{"compound": "alpha-BaCu₂Se₂ (010) surface", "system": "t_film = 8.3 Å", "method": "HSE06 hybrid DFT", "calculated band gap [eV]": 1.8, "lab value": "bulk BaCu2Se2 (Pnma): band gap = 1.63 eV (diffuse reflectance)"}
{"compound": "RbTc(PO₄)₂", "space_group": "C2/m, monoclinic", "method": "r2SCAN meta-GGA", "saturation magnetic polarisation J_s [T]": 0.13, "spin polarization of the density of states at the Fermi level [%]": 100}
{"compound": "P₂TeO₇", "space_group": "P1̄, triclinic", "method": "r2SCAN meta-GGA", "m*_DOS,h [m₀]": 4.4, "effective density of states at the valence band edge at 300 K [cm^-3]": 2.3e+20, "splitting of the top two valence bands [eV]": 0.13}
{"compound": "Ba-Au-Al compound BaAuAl₂", "space_group": "R3m, rhombohedral", "method": "r2SCAN meta-GGA", "interband imaginary permittivity ε″ at 0.5 eV": 28, "interband imaginary permittivity ε″ at 0.75 eV": 29, "interband imaginary permittivity ε″ at 1 eV": 32, "interband imaginary permittivity ε″ at 1.25 eV": 30, "interband imaginary permittivity ε″ at 1.5 eV": 12, "interband imaginary permittivity ε″ at 2 eV": 8.7}
{"compound": "CeCl2F", "space_group": "C2/c", "method": "r²SCAN+U", "energy above the convex hull [meV/atom]": 10, "ρ [g/cm3]": 4.06}
{"compound": "Hf-W-Ga compound Hf₂WGa₂", "space_group": "P4/mbm, tetragonal", "method": "r2SCAN meta-GGA", "ρλ along the worst axis [×10⁻¹⁶ Ω m²]": 16.8}
{"compound": "Zr3InN", "space_group": "C2/m", "method": "r2SCAN meta-GGA", "Zr 4d orbital occupancy per atom": 2.8, "occupied Zr 4d band center relative to the Fermi level [eV]": -2.05, "In 5s orbital occupancy per atom": 1.1, "occupied In 5s band center relative to the Fermi level [eV]": -6.05, "In 5p orbital occupancy per atom": 2.4, "occupied In 5p band center relative to the Fermi level [eV]": -2.34}
{"compound": "Ba₃Ga₄O₉ (barium gallium oxide)", "space_group": "P1̄, triclinic", "method": "r2SCAN meta-GGA", "splitting of the top two valence bands [eV]": 0.01}
{"compound": "Y₂GeNbN₅", "space_group": "Cmc2₁, orthorhombic", "method": "r2SCAN meta-GGA", "V_zz(Ge) [×10²¹ V/m²]": 9.57, "Ge-site field-gradient asymmetry parameter": 0.01, "magnitude of e²qQ/h at the Ge site [MHz]": 45.4, "Ge NQR frequency ν_NQR (highest line) [MHz]": 7.56, "V_zz(Nb) [×10²¹ V/m²]": 4.03, "Nb-site field-gradient asymmetry parameter": 0.64}
{"compound": "Nb-V-Ir compound NbV₂Ir₃", "space_group": "P4/mmm, tetragonal", "method": "r2SCAN meta-GGA", "ρλ along the worst axis [×10⁻¹⁶ Ω m²]": 11.9, "transport spin polarization [%]": 4}
{"compound": "ZnIn₂VO₆ (zinc indium vanadium oxide)", "space_group": "P1, triclinic", "method": "r²SCAN+U", "formation energy per atom [eV/atom]": -2.0}
{"compound": "Ba₂OS", "space_group": "Cmc2₁, orthorhombic", "method": "r²SCAN+rVV10", "V_zz(O) [×10²¹ V/m²]": -1.97, "O-site field-gradient asymmetry parameter": 0.95, "magnitude of e²qQ/h at the O site [MHz]": 1.22, "O NQR frequency ν_NQR (highest line) [MHz]": 0.324, "V_zz(S) [×10²¹ V/m²]": -1.66, "S-site field-gradient asymmetry parameter": 0.61}
{"compound": "BaReN₃ (barium rhenium nitride)", "space_group": "C2/c, monoclinic", "method": "r2SCAN meta-GGA", "electron effective mass [m₀]": 2.80}
{"compound": "FeSeO4", "space_group": "Pmn21", "method": "r²SCAN+U", "maximum local spin magnetic moment μ_spin within a sphere [μ_B]": 3.47, "min E(other magnetic orders) − min E(altermagnetic orders) [meV per magnetic atom]": -2.8}
{"compound": "BeGeAsP", "space_group": "I2₁2₁2₁, orthorhombic", "system": "at 300 kelvin", "method": "r2SCAN meta-GGA", "κ_lat [W/(m K)]": 46, "isotopically pure lattice thermal conductivity [W/(m K)]": 51, "phonon thermal conductivity for a grain size of 100 nm [W/(m K)]": 12, "lattice thermal diffusivity (D_lat) [mm²/s]": 25, "heat capacity at constant volume (C_v) [MJ/(m³ K)]": 1.83, "heat-capacity-weighted relative anharmonic linewidth (% of phonon frequency)": 0.27}
{"compound": "GdBi₂O₄F", "space_group": "P4/mmm, tetragonal", "method": "r2SCAN meta-GGA", "V_zz(F) [×10²¹ V/m²]": -1.10, "F-site field-gradient asymmetry parameter": 0.00}